Computed values

Th2GeN6Te (space group R-3, #148) was studied in DFT-r2SCAN, where its E_form equals -0.55 eV/atom. CaBaSe (space group P4/nmm, #129) was studied in DFT-r2SCAN, where its cell volume per atom equals 39.9 Å³ per atom. Within DFT-r2SCAN, calcite LuBO3 is found to have a cell volume per atom of 11.3 Å³ per atom. Experimentally, it has a volume of 11.31 Å³/atom (diffraction). AlGaSc2N4 (space group R3m, #160) was studied in PBEsol on HSE06 bands+SOC, where its electron mobility averaged over all directions at room temperature equals 279.9 cm²/(V s), its mobility of electrons within the basal plane at room temperature equals 304.9 cm²/(V s), its electron mobility along the c axis at room temperature equals 230.0 cm²/(V s), its 300 K hole mobility μp, avg. over crystal directions equals 154.8 cm²/(V s), its basal-plane μp at room temperature equals 61.72 cm²/(V s) and its mobility of holes in the c direction at room temperature equals 341.0 cm²/(V s).